First-principles data

Formula	Space group	Functional	Result	measured
rhombohedral GaCr<sub>2</sub>VO<sub>6</sub>	No. 146	GW (G0W0 from r2SCAN)	calculated least direct gap 1.82 eV; calculated band gap with spin-orbit coupling 1.78 eV; quasiparticle weight at valence top 0.69; quasiparticle weight at conduction bottom 0.68	-
Hg3SnTe2F6	P-3m1	HSE06	calculated least direct gap 3.55 eV; calculated band gap with spin-orbit coupling 3.20 eV; calculated least direct gap with spin-orbit coupling 3.40 eV	-
Sr2I3Cl	C2/m	HSE06	calculated least direct gap 4.74 eV; calculated band gap with spin-orbit coupling 4.48 eV; calculated least direct gap with spin-orbit coupling 4.49 eV	-
delafossite copper(I) gallium oxide	No. 166	HSE06	calculated least direct gap 3.83 eV; calculated band gap with spin-orbit coupling 2.44 eV	band gap = 2.55 eV (powder, optical absorption); CuGaO2 (Pna21): optical gap = 1.47 eV (at an unstated temperature, by diffuse reflectance, on a powder)
orthorhombic KCuZnP<sub>4</sub>	No. 22	HSE06	calculated least direct gap 1.07 eV; density 3.58 g/cm³; energy above competing phases 49 meV/atom	-
MgMn4O8	Pm	HSE06	calculated least direct gap 2.71 eV	-
monoclinic Ni<sub>2</sub>FeF<sub>7</sub>	No. 15	r2SCAN+U	calculated least direct gap 3.26 eV	-
monoclinic Sr<sub>2</sub>CrSnO<sub>6</sub>	No. 12	HSE06	calculated least direct gap 2.06 eV; calculated band gap with spin-orbit coupling 2.06 eV	-
tetragonal calcium tellurate	No. 88	HSE06	calculated least direct gap 4.14 eV; calculated band gap with spin-orbit coupling 4.14 eV; calculated least direct gap with spin-orbit coupling 4.14 eV	-
olivine-type Cd2GeO4	Pnma	HSE06	calculated least direct gap 2.81 eV; calculated band gap with spin-orbit coupling 2.81 eV	band gap = 3.15 eV (powder, photoelectrolysis spectra)
C9H18ClN	P21	HSE06	calculated least direct gap 6.73 eV; calculated band gap with spin-orbit coupling 6.71 eV	-
monoclinic disodium carbonate	-	HSE06	calculated least direct gap 6.06 eV	-